DFT results

PBE0@PBE predicts that BaSrHf2O6 (P4/mmm) has a theoretical band-gap energy of 6.15 eV.
AM05 predicts that a (110)-oriented B1 ZrN surface (6.4 Å film) has a theoretical band-gap energy of 0.00 eV. When bulk ZrN (NaCl type, Fm-3m) is measured, the band gap is 0 eV (a metal, no gap).
AM05 gives wurtzite CdSe (P63mc, No. 186) a theoretical band-gap energy of 0.57 eV. As measured, it has a band gap of 1.74 eV (hexagonal).
HSE gives Cd(NH3)2Br2 (Cmm2, No. 35) a theoretical band-gap energy of 4.58 eV.
HSE gives Ba2Ta4Se5S3 (Cm) a theoretical band-gap energy of 0.95 eV.
GGA-PBE gives rock-salt CaTe (Fm-3m) a theoretical band-gap energy of 1.59 eV. In the lab, CaTe (Fm-3m) shows an optical gap of 4.1 eV.
r²SCAN+D4 predicts that beta-MoO3 (P21/c) has a theoretical band-gap energy of 2.25 eV. Experimentally, MoO3 (Pnma) has a band gap of 2.9 eV.
r²SCAN predicts that LuNiGa4 intermetallic (Cmcm, No. 63) has a theoretical band-gap energy of 0.00 eV.
HSE06@PBE gives the (11-20) surface plane of In2GaAlO6 (indium gallium aluminum oxide) (R-3, No. 148) (10.5 Å film) a theoretical band-gap energy of 3.01 eV.
HSE gives BSeS (Aea2, No. 41) a theoretical band-gap energy of 1.62 eV.
SCAN gives In6WO12 (indium tungsten oxide) (R-3, No. 148) a theoretical band-gap energy of 2.60 eV.
DD-r²SCANH with spin-orbit coupling predicts that BiNbO4 (bismuth niobium oxide) (P2/c, No. 13) has a theoretical band-gap energy of 3.43 eV. When BiNbO4 (Pnna) is measured, the band gap is 3.08 eV (powder, diffuse reflectance).
GGA-PBE predicts that ZnO (F-43m) has a theoretical band-gap energy of 0.69 eV. Experimentally, it has a band gap of 3.27 eV (zinc blende).
HSE gives beta-GaSe (P63/mmc) a theoretical band-gap energy of 1.66 eV. Experiment gives it a band gap of 2.09 eV (hexagonal).
r²SCANh gives Lu2Sn2O7 (Fd-3m) a theoretical band-gap energy of 4.38 eV.
LAK predicts that CuInO2 (P3m1) has a theoretical band-gap energy of 0.00 eV.
GGA-PBEsol predicts that Na2SO4·H2O (Pmn21, No. 31) has a theoretical band-gap energy of 4.82 eV.
HSE06@PBE gives wurtzite ZnS (P63mc, No. 186) (-3% biaxial strain in the (0001) plane, other dimensions held) a theoretical band-gap energy of 3.67 eV. In experiments on unstrained ZnS (2H, P63mc), the band gap is 3.91 eV (2 K, gap at Gamma).
DD-RSH-CAM with spin-orbit coupling gives MgIn2Se4 (magnesium indium selenide) (I-4, No. 82) a theoretical band-gap energy of 2.66 eV.
r²SCAN predicts that YTh3O4Te4 (P4mm, No. 99) (no spin) has a theoretical band-gap energy of 0.00 eV.
PBEsol+SOC gives Ca3SiN (Pm-3m, No. 221) (on the lattice of Ca3GeN) a theoretical band-gap energy of 0.00 eV.
GW (G0W0@r²SCAN) predicts that BaCuScTe3 (barium copper scandium telluride) (Cmcm, No. 63) (start: r²SCAN) has a theoretical band-gap energy of 1.04 eV.
HSE gives La4O5Cl2 (R-3m) a theoretical band-gap energy of 5.28 eV.
r²SCAN gives BaZn (Pm-3m) (on the lattice of BaCd) a theoretical band-gap energy of 0.00 eV.